DFT results

Compound & Symmetry & Case & Theory & Remark & Result & experiment \\
\hline
ordered La₃In₀.₇₅Al₀.₂₅ & P4/mmm, No. 123 & - & r2SCAN & - & d(log moment)/d(log volume) 12.6; modulus of hydrostatic compression 36.3 GPa & - \\
CaTi₂O₅ & C2, No. 5 & conduction-band electrons & r2SCAN with spin–orbit coupling & - & Seebeck coefficient (1e+18 cm⁻³ doping, 300 K) -537 μV K⁻¹; Seebeck coefficient (1e+19 cm⁻³ doping, 300 K) -340 μV K⁻¹; Seebeck coefficient (1e+20 cm⁻³ doping, 300 K) -158 μV K⁻¹; Seebeck coefficient (1e+21 cm⁻³ doping, 300 K) -47 μV K⁻¹ & - \\
Mg₈CuAu₂ & C2/m, No. 12 & - & r2SCAN & - & real part of the dielectric constant at a wavelength of 633 nm -25; ε2 at 633 nm 18 & - \\
K₂NaPbF₆ & P2₁/c, No. 14 & - & r2SCAN & - & computed band gap 0.42 eV & - \\
beta-tin & I4₁/amd, No. 141 & - & optB88-vdW & - & cell volume per atom 28.5 Å³ per atom & volume = 27.05 Å³/atom (diffraction) \\
MgSc₂HfO₆ & R3, No. 146 & - & r2SCAN & signs depend on the cell's orientation & r33^el 0.78 pm/V; r11^el -0.36 pm/V; r22^el -0.32 pm/V; r13^el -0.30 pm/V; r51^el -0.32 pm/V; r41^el 0.00 pm/V & - \\
zinc-blende indium phosphide & F4̄3m, No. 216 & oxygen-on-phosphorus substitution next to a vacancy on the phosphorus sublattice (O_P–V_P) & HSE06 & the host may rearrange around O_P–v_P(+2); shallow levels aren't counted & most positive stable net charge 2 e & - \\
diamond cubic silicon & - & substitutional aluminum atom next to a substitutional gallium atom (Al_Si–Ga_Si) & r2SCAN & - & acceptor level (0/-) above Ev 0.23 eV; double acceptor level (-/2-) above Ev 0.72 eV & - \\
tetragonal CdSnAs₂(110) covered by cubic PbF₂(110) & - & - & r2SCAN+rVV10 with HSE06 band edges & - & valence band discontinuity ΔEv (positive if higher in PbF₂) -2.89 eV; conduction band discontinuity ΔEc (positive if higher in PbF₂) 2.35 eV & - \\
ordered ZnTe₀.₅S₀.₅ & P4̄m2, No. 115 & - & r2SCAN with spin–orbit coupling & - & intrinsic Seebeck coefficient along the a axis at 600 K -379 μV K⁻¹; intrinsic Seebeck coefficient along the a axis at 900 K -254 μV K⁻¹; c-axis Seebeck coefficient αc (undoped, T = 600 K) -762 μV K⁻¹; c-axis Seebeck coefficient αc (undoped, T = 900 K) -526 μV K⁻¹ & - \\
VFeCoSi & F-43m & - & r2SCAN & - & E_f -0.41 eV/atom & - \\
GaSe₂ & P1̄, No. 2 & - & an optimally tuned hybrid with spin-orbit coupling & - & computed band gap 1.75 eV & - \\